Experimental results

compound, source, cell volume V [Å³]
"H6C2SN3ClO (P21/c, 56 atoms per cell, 120 K, diffraction)", experimental, 612.8
"KF (rocksalt, Fm-3m, Z = 4)", experimental, 151.2
"SnH4N2F2 (C2/m, Z = 2, 293 K, diffraction)", experimental, 170.3
"C6H3O2N3S (P21/c, 60 atoms per cell, 150 K, diffraction)", experimental, 678.5
"TaCu3Te4 (P-43m, 8 atoms per cell, X-ray diffraction)", experimental, 208.5
"Bi (trigonal, R-3m, hexagonal axes, 6 atoms per cell)", experimental, 212.6
"EuAu2Si2 (ThCr2Si2 type, I4/mmm, Z = 2, X-ray powder diffraction)", experimental, 191.5
"Cs2UNb6Cl15O3 (P-31c, 54 atoms per cell, diffraction)", experimental, 1255
"Mn2SiS4 (Pnma, Z = 4, diffraction)", experimental, 560.1
"FeSi2 (α, tetragonal, P4/mmm, 3 atoms per cell, Fe-deficient, many Fe vacancies)", experimental, 37.19
"CeN (NaCl type, Fm-3m, Z = 4, 298 K)", experimental, 126.4
"CdF2 (fluorite, Fm-3m, Z = 4)", experimental, 158.4